Calculated properties

Crystal, Symmetry, Method, Result, experiment
TaOsC, P3, r²SCAN, shear modulus 212.5 GPa; Young's modulus of elasticity 532 GPa, -
SrEuH2Cl2, P4mm, r²SCAN, shear modulus 27.5 GPa; Young's modulus of elasticity 68.2 GPa; Poisson's ratio ν 0.24; D_calc 4.53 g/cm3; bulk modulus of elasticity 43.7 GPa; A^U 0.25, -
WRe2N (tungsten rhenium nitride), P-6m2, r²SCAN, shear modulus 206 GPa; Young's modulus of elasticity 526 GPa, -
YSe (yttrium selenide), P63/mmc, r²SCAN, shear modulus 45.2 GPa; Young's modulus of elasticity 115 GPa; Poisson's ratio ν 0.27; D_calc 5.78 g/cm3; bulk modulus of elasticity 83.2 GPa; A^U 0.71, YSe (Fm-3m): bulk modulus = 82 GPa
VFe3Si2, P-3m1, r²SCAN, shear modulus 143 GPa; Young's modulus of elasticity 357 GPa; Poisson's ratio ν 0.25; D_calc 7.07 g/cm3; bulk modulus of elasticity 239 GPa; A^U 0.03, -
Ti-Mo-Pd compound Ti3MoPd2, Cmmm, r²SCAN, shear modulus 62.0 GPa; Young's modulus of elasticity 166 GPa; Poisson's ratio ν 0.34; D_calc 8.06 g/cm3; bulk modulus of elasticity 175 GPa; A^U 0.05, -
Cs2Se5 (cesium selenide), P212121, r²SCAN+rVV10, shear modulus 6.5 GPa; Young's modulus of elasticity 16.9 GPa; Poisson's ratio ν 0.30; D_calc 4.52 g/cm3; bulk modulus of elasticity 14.0 GPa; A^U 0.60, -
Ta4GeSi7, C2, GGA-PBEsol, shear modulus 117 GPa; Young's modulus of elasticity 288 GPa, -
Ca2Ir4GeAs3, P-4m2, r²SCAN, shear modulus 52.1 GPa; Young's modulus of elasticity 140 GPa; Poisson's ratio ν 0.35; D_calc 10.6 g/cm3; bulk modulus of elasticity 151 GPa; A^U 0.06, -
Y-Pt-Ga compound Y4PtGa12, Im-3m, r²SCAN, shear modulus 61.7 GPa; Young's modulus of elasticity 150 GPa; Poisson's ratio ν 0.22; D_calc 7.31 g/cm3; bulk modulus of elasticity 88.4 GPa; A^U 0.00, -
SrVMoO6 (strontium vanadium molybdenum oxide), P1, r²SCAN+U, shear modulus 42.3 GPa; Young's modulus of elasticity 111 GPa; Poisson's ratio ν 0.31; D_calc 4.49 g/cm3; bulk modulus of elasticity 88.3 GPa; A^U 1.4, -
UFe2SiC, Cmcm, r²SCAN, shear modulus 70 GPa; Young's modulus of elasticity 181 GPa, -
Y-Al compound Y3Al5, Cmcm, r²SCAN, shear modulus 31.5 GPa; Young's modulus of elasticity 82.2 GPa; Poisson's ratio ν 0.31; D_calc 3.78 g/cm3; bulk modulus of elasticity 70.7 GPa; A^U 0.60, -
Tc3N, P63/mmc, r²SCAN, shear modulus 179 GPa; Young's modulus of elasticity 459 GPa, -
Nb6SnTe (niobium tin telluride), Pm-3, r²SCAN, shear modulus 84.5 GPa; Young's modulus of elasticity 219 GPa; Poisson's ratio ν 0.29; D_calc 9.05 g/cm3; bulk modulus of elasticity 177 GPa; A^U 0.26, -
SrPdCr2O8 (strontium palladium chromium oxide), P-3, r²SCAN, shear modulus 18.4 GPa; Young's modulus of elasticity 41.8 GPa; Poisson's ratio ν 0.13; D_calc 4.06 g/cm3; bulk modulus of elasticity 9.9 GPa; A^U 7.3, -
AsS2, P-1, r²SCAN+rVV10, shear modulus 11.2 GPa; Young's modulus of elasticity 27.1 GPa; Poisson's ratio ν 0.21; D_calc 3.18 g/cm3; bulk modulus of elasticity 13.4 GPa; A^U 6.9, -
BaCuSbTe3, P21/m, r²SCAN+rVV10, shear modulus 20.8 GPa; Young's modulus of elasticity 52.5 GPa; Poisson's ratio ν 0.26; D_calc 6.05 g/cm3; bulk modulus of elasticity 36.0 GPa; A^U 0.76, -
HgBeTe2 (mercury beryllium telluride), Pna21, r²SCAN+rVV10, shear modulus 24 GPa; Young's modulus of elasticity 63 GPa, -
Sc-Ir-Au compound Sc4Ir2Au, R-3m, r²SCAN, shear modulus 48.7 GPa; Young's modulus of elasticity 130 GPa; Poisson's ratio ν 0.33; D_calc 9.39 g/cm3; bulk modulus of elasticity 127 GPa; A^U 0.39, -
Fe5Co4, I4/mmm, r²SCAN, shear modulus 110 GPa; Young's modulus of elasticity 280 GPa, -
Y-Zr-Al compound YZr8Al3, P4/mmm, r²SCAN, shear modulus 50 GPa; Young's modulus of elasticity 128 GPa, -
η-Zr4Cu2O, -, r²SCAN, shear modulus 64.3 GPa; Young's modulus of elasticity 168 GPa; Poisson's ratio ν 0.31; D_calc 7.31 g/cm3; bulk modulus of elasticity 144 GPa; A^U 0.00, -
Mo2CoB2 (molybdenum cobalt boride), Immm, r²SCAN, shear modulus 211 GPa; Young's modulus of elasticity 521 GPa; Poisson's ratio ν 0.23; D_calc 8.93 g/cm3; bulk modulus of elasticity 327 GPa; A^U 0.11, -
YRu2Ge2 (yttrium ruthenium germanide), I4/mmm, r²SCAN, shear modulus 67.2 GPa; Young's modulus of elasticity 175 GPa; Poisson's ratio ν 0.30; D_calc 8.21 g/cm3; bulk modulus of elasticity 147 GPa; A^U 0.16, -
Pd-Al compound PdAl2, Fm-3m, r²SCAN, shear modulus 38 GPa; Young's modulus of elasticity 103 GPa, -
CsRbSc6In6(NO2)2F40, Pm, r²SCAN, shear modulus 30 GPa; Young's modulus of elasticity 73 GPa, -
VTe3 (vanadium telluride), Cmcm, r²SCAN+rVV10, shear modulus 27.0 GPa; Young's modulus of elasticity 66.1 GPa; Poisson's ratio ν 0.22; D_calc 7.14 g/cm3; bulk modulus of elasticity 31.2 GPa; A^U 3.0, -
Ca-Ni-Zn compound Ca2Ni2Zn, Immm, r²SCAN, shear modulus 30.3 GPa; Young's modulus of elasticity 78.6 GPa; Poisson's ratio ν 0.30; D_calc 4.62 g/cm3; bulk modulus of elasticity 63.7 GPa; A^U 0.41, -
zinc-blende CrN, -, r²SCAN, shear modulus 96.5 GPa; Young's modulus of elasticity 253 GPa; Poisson's ratio ν 0.31; D_calc 5.18 g/cm3; bulk modulus of elasticity 222 GPa; A^U 0.27, "CrN (B1-NaCl, Fm-3m): Young's modulus = 400 GPa; CrN (Fm-3m): Poisson's ratio = 0.22 (film); CrN (Pnma): bulk modulus = 243 GPa (zero-pressure modulus from compression); CrN (fcc, Fm-3m): density = 6.12 g/cm³"
Y2MnFeO6, P21/c, r²SCAN+U, shear modulus 77.6 GPa; Poisson's ratio ν 0.31; D_calc 5.65 g/cm3; bulk modulus of elasticity 179 GPa; A^U 0.55; bulk modulus divided by modulus of rigidity 2.31, -
NbVF6 (niobium vanadium fluoride), P-1, r²SCAN+U, shear modulus 17 GPa; Young's modulus of elasticity 38 GPa, -